Simulation summary

r2SCAN shifted to the HSE06 gap predicts that NpPdCdO6 [P-31c] has a lowest photon energy with direct absorption coefficient α_dir ≥ 1 μm⁻¹ of 2.80 eV, a calculated blueshift of the absorption onset from the bandgap of 0.00 eV, a lowest photon energy with direct absorption coefficient α_dir ≥ 10 μm⁻¹ of 3.14 eV, an absorption coefficient at 589 nm from direct transitions of 0.00 per μm and a photovoltaic efficiency limit of a 0.5 μm film from direct optical transitions of 7.1 %.

r2SCAN+rVV10 predicts that ZrSiS (001) on a CsHgF3 (100) substrate has a d_min (film–substrate) of 2.04 Å and an interfacial dipole energy of 0.20 eV.

r2SCAN+SOC predicts that C8H8Br2N2O3 [Cc] has a magnitude of the valence-band spin splitting of 21 meV, a linear-in-k valence-band spin-splitting parameter of 0.17 eV Å and a conduction band spin-splitting energy of 0.00 meV.

DFT (r2SCAN) gives Pb3Sr9O2 [P-3m1] (remark: without spin-orbit coupling) a calculated electronic band gap of 0.24 eV.

r2SCAN+U predicts that GaNiBi2O6 [R3] (at a temperature of 600 K) has an upper cut-off frequency enclosing 50% of the integrated spectral thermal conductivity κ(ω) of 43 cm-1 and an upper cut-off frequency enclosing 90% of the integrated spectral thermal conductivity κ(ω) of 114 cm-1.

r2SCAN+SOC gives Pb6Se5 [C2/m] (remark: The undoped crystal's own electrons and holes change the coefficient by 10 μV/K or more up to 10²⁰ per cm³ at 300 K, up to 10²¹ at 600 K and up to 10²¹ at 900 K, and the second set's often at heavier doping and lower temperature too. Those values, of which some even have their sign reversed, hang on the overlap, and on giving electrons and holes the same relaxation time. r2SCAN can close a real gap. HSE06 gives these bands no gap) an intrinsic Seebeck coefficient along the direction of highest electrical conductivity at 300 K of 40 uV/K, an intrinsic Seebeck coefficient along the direction of highest electrical conductivity at 600 K of 68 uV/K, an intrinsic Seebeck coefficient along the direction of highest electrical conductivity at 900 K of 76 uV/K, an intrinsic thermopower along the second most conductive direction at 300 K of -42 uV/K, an intrinsic thermopower along the second most conductive direction at 600 K of -59 uV/K and an intrinsic thermopower along the second most conductive direction at 900 K of -61 uV/K.

r2SCAN with HSE06 band edges gives interstitial La in H-type La2Si2O7 [P-1] (in the growth that favours it most) (remark: further charges may be stable) an energy of defect formation with the Fermi level at the gap centre of 3.47 eV.

r2SCAN+U+rVV10 gives Ce2NiF10·8H2O [P21/c] a magnetisation μ0M of 0.071 T.

In the lab, VInO4 (Cmcm) shows a bulk modulus of 69 GPa (powder, synchrotron X-ray diffraction in a diamond-anvil cell). DFT-PBE gives VInO4-III a bulk modulus of 78 GPa.

DFT (r2SCAN) predicts that Al4Ru5Cr [P4/mmm] has a bulk modulus of 225 GPa.

r2SCAN+rVV10 gives ordered Bi2Te0.5S2.5 [C2/m] a calculated electronic band gap of 0.82 eV.

r2SCAN+rVV10 gives Nb3SeI3Br4 [P3m1] (at a temperature of 300 K) a cubic anharmonic force as a percentage of the harmonic force at classical thermal displacements of 15, a % of heat-carrying phonon scattering from 4ph processes of 4 and a tunnelling contribution as a percentage of thermal conductivity of 2.